{"compound": "Sb4O4Se3", "space_group": "Amm2", "method": "DFT (r2SCAN)", "volume [Å³/atom]": 19.0}
{"compound": "CeFe2F8", "space_group": "No. 8", "method": "r²SCAN+U", "volume [Å³/atom]": 13.1}
{"compound": "Ir3SiGe", "space_group": "No. 13", "system": "superlattice period 2 + 2", "method": "PET-OMat-S (machine-learned potential)", "volume [Å³/atom]": 15.1}
{"compound": "LaTe3", "space_group": "No. 63", "method": "r²SCAN+rVV10", "volume [Å³/atom]": 32.3}
{"compound": "Ba2SrSn2O7", "space_group": "No. 139", "system": "at p = 15 GPa", "method": "DFT (r2SCAN)", "volume [Å³/atom]": 13.8}
{"compound": "Rb2PbMgBr6", "space_group": "No. 14", "method": "r²SCAN+rVV10", "volume [Å³/atom]": 33.2}
{"compound": "antiperovskite Lu3InN", "space_group": "No. 221", "method": "r²SCAN+rVV10", "volume [Å³/atom]": 19.9, "expt.": "volume 20.39 Å³/atom (diffraction)"}
{"compound": "alpha-Sr3(PO4)2", "space_group": "R-3m", "method": "hybrid DFT (HSE06)", "volume [Å³/atom]": 12.9, "expt.": "volume 12.76 Å³/atom (300 K, diffraction)"}
{"compound": "Cu2Ga2SeSTe2", "space_group": "No. 5", "method": "HISS", "volume [Å³/atom]": 23.6}
{"compound": "Nb2W3Al", "space_group": "R-3m", "method": "PET-OMat-S (machine-learned potential)", "volume [Å³/atom]": 17.2}
{"compound": "MgRuCo2C", "space_group": "No. 123", "method": "DFT (r2SCAN)", "volume [Å³/atom]": 11.6}
{"compound": "LiF", "space_group": "No. 194", "method": "DFT (r2SCAN)", "volume [Å³/atom]": 9.3, "expt.": "LiF (Fm-3m): volume 8.17 Å³/atom (diffraction)"}
{"compound": "beta-MoB", "system": "(100)-plane biaxial strain: +2.4%", "method": "revTPSS", "volume [Å³/atom]": 10.6, "expt.": "unstrained MoB (I41/amd): volume 10.23 Å³/atom (diffraction)"}
{"compound": "WMoCo8Al2", "space_group": "No. 156", "method": "hybrid DFT (HSE06)", "remark": "doubtful", "volume [Å³/atom]": 12.8}
{"compound": "C10H8CoN8O2", "space_group": "No. 2", "method": "r²SCAN+rVV10", "volume [Å³/atom]": 10.0}
{"compound": "MnSb2O4", "space_group": "No. 60", "method": "r²SCAN+U", "volume [Å³/atom]": 16.5}